Simulation summary

Crystal & Symmetry & Case & Method & Remark & Result & measured \\
\hline
spinel MgV$_{2}$O$_{4}$ & - & - & PBEsol & not the ground state & lattice constant a 8.344 Å & a = 8.399 Å (298 K, Rietveld refinement of powder X-ray diffraction) \\
cubic Zr$_{6}$TaN$_{8}$ & No. 225 & - & anisotropic Eliashberg theory in r²SCAN & - & superconducting temperature by anisotropic Eliashberg theory in r2SCAN 9.3 K & - \\
NiSb2O6 & P42/mnm & - & r²SCAN+U & - & shear modulus 103 GPa; Young's modulus 263 GPa; Poisson ratio 0.28; density 6.58 g/cm³; hydrostatic bulk modulus 199 GPa; universal anisotropy index 1.3 & - \\
hexagonal Zr$_{4}$Ta$_{3}$ & No. 191 & - & r2SCAN & - & mean Bader charge (Zr) 0.68 e; mean Bader charge (Ta) -0.90 e & - \\
monoclinic Cu$_{2}$GeO$_{3}$ & No. 12 & temperature: 300 & Boltzmann equation in the hybrid HSE06 & - & mean lattice thermal conductivity at 300 K by the Boltzmann equation in HSE06 11.00 W/(m K); lattice thermal conductivity in its worst direction at 300 K by the Boltzmann equation in HSE06 5.71 W/(m K); ratio of the best direction's lattice thermal conductivity to the worst's at 300 K by the Boltzmann equation in HSE06 2.88; mean width of the phonons, as a share of their frequency, at 300 K by the Boltzmann equation in HSE06 1.75 %; share of the lattice thermal conductivity that is tunnelling between modes at 300 K by the Boltzmann equation in HSE06 2.58 % & - \\
hexagonal YCdSi & No. 189 & - & HSE06 & - & formation energy -0.50 eV per atom & - \\
beta-Si3N4 & P63/m & Si vacancy & r²SCAN with HSE06 band edges & - & emission width at 300 K (electron capture at charge -3) 0.67 eV & - \\
TiSnTeS$_{3}$ & - & freestanding sheet, constrained to the ZrSnTeS$_{3}$ lattice & LDA & doubtful & work function 6.09 eV & - \\